We ran PBEsol+DMFT on tetragonal CoGa$_{2}$Se$_{4}$ (space group I-42m) (biaxially strained by -1.5% in the (001) plane) and found that its calculated energy band gap is 1.55 eV.
We ran r²SCAN with spin–orbit coupling on Sr2LuRuO6 (space group P21/c) and found that its MCA constant is 0.12 MJ/m³ and its E$_{MAE}$ is 0.10 meV per magnetic atom.
When Cs2ReCl5F (space group I4mm) is calculated with r²SCAN+rVV10, the F 2p PDOS per atom integrated over occupied states is 5.6 and the normalized first moment of the occupied F 2p projected density of states about the VBM is -4.43 eV.
We ran r²SCAN+rVV10 on monoclinic CaLaAgTe$_{3}$ (space group P2$_{1}$/m) and found that its EFG V$_{zz}$ (La) is 1.20 ×10²¹ V/m², its EFG asymmetry (La) is 0.78, its La quadrupolar coupling constant C$_{Q}$ (absolute value) is 5.99 MHz and its highest La NQR frequency is 1.20 MHz.
We ran hybrid DFT (HSE06) on Ca2AuSb (space group Fm-3m) and found that its calculated energy band gap is 0.36 eV.
We ran hybrid DFT (HSE06) on LaNi4Ge (space group Cmmm) and found that its density of electronic states g(E) within roughly 0.4 eV on either side of the Fermi level is 0.421 states/eV per atom.
When orthorhombic Na$_{2}$CuP (space group Cmcm) is calculated with DFT (r2SCAN), the Cu–P nearest-neighbor distance is 2.22 Å and the Na–P nearest-neighbor distance is 2.94 Å.
We ran hybrid DFT (HSE06) on monoclinic Rb$_{2}$KTl$_{3}$F$_{6}$ (space group C2/m) and found that its calculated minimum vertical gap between the valence and conduction bands is 4.71 eV, its calculated energy gap including spin-orbit interaction is 4.45 eV and its calculated smallest same-k valence-to-conduction gap with SOC is 4.52 eV.
When Ti8ON4 (space group P-4m2) is calculated with DFT (r2SCAN), the TCR at 300 K is 0.42 % per K, the ρ(77 K) is 9.1 uOhm cm, the resistivity of a 8 nm nanowire along the most favorable of the three axes at 300 K is 96 uOhm cm, the current-weighted MFP at 300 K is 2.4 nm, the transport relaxation time τ$_{tr}$ (Drude model, 300 K) is 6.7 fs and the κ$_{el}$ at 300 K from the Wiedemann–Franz relation is 8.6 W/mK.
We ran HSE06 with spin–orbit coupling on valence-band holes in chalcopyrite zinc tin phosphide and found that its S (600 K, doping 1e+18 cm⁻³) is 610 μV/K, its S (600 K, doping 1e+19 cm⁻³) is 413 μV/K, its S (600 K, doping 1e+20 cm⁻³) is 227 μV/K and its S (600 K, doping 1e+21 cm⁻³) is 79 μV/K.
We ran DFT (r2SCAN) on tetragonal Mg$_{2}$InGa (space group P4/mmm) and found that its Drude plasma frequency is 9.27 eV, its rms electron group velocity at E$_{F}$ is 14.3 ×10⁵ m/s, its resistivity–mean free path product (ρλ) is 8.49 ×10⁻¹⁶ Ω m², its smallest principal plasma frequency is 8.81 eV, its maximum plasma frequency is 9.48 eV and its ρ$_{0λ}$ along the best axis is 8.28 ×10⁻¹⁶ Ω m².
We ran DFT (r2SCAN) on rhombohedral AlSiP (space group R3m) and found that its shear modulus of elasticity is 55 GPa and its tensile modulus is 138 GPa.
When Mo2O3F (space group Cmcm) is calculated with r²SCAN+U, the logarithmic volume derivative of the magnetic moment is 0.28 and the incompressibility K is 188 GPa.
We ran DFT (r2SCAN) on monoclinic Cs$_{3}$K$_{2}$UO$_{6}$ (space group C2/m) and found that its Cs 5p PDOS per atom integrated over occupied states is 5.9, its mean energy of the filled cesium 5p states measured from the Fermi level is -7.91 eV, its K 3p PDOS per atom integrated over occupied states is 6.0, its mean energy of the filled potassium 3p states measured from the Fermi level is -12.29 eV, its U 6d PDOS per atom integrated over occupied states is 1.8 and its mean energy of the filled uranium 6d states measured from the Fermi level is -2.53 eV.
We ran r²SCAN+rVV10 on monoclinic C$_{6}$H$_{18}$N$_{2}$O$_{6}$S$_{2}$Zn (space group C2/c) and found that its cell volume per atom is 9.3 Å³ per atom. Measurements on C6H18N2O6S2Zn (C2/c) find a volume of 9.85 Å³/atom (296 K, diffraction).
When amorphous C58H42 at 2.461 g/cm³ is calculated with r²SCAN+rVV10 (remark: a learned potential made the glass), the tensile modulus is 369 GPa, the mean coordination number is 3.76, the bond length (mean) is 1.498 Å, the ΔE$_{form}$ is 0.248 eV atom⁻¹ and the mean normal stress (positive in compression) is 31 GPa.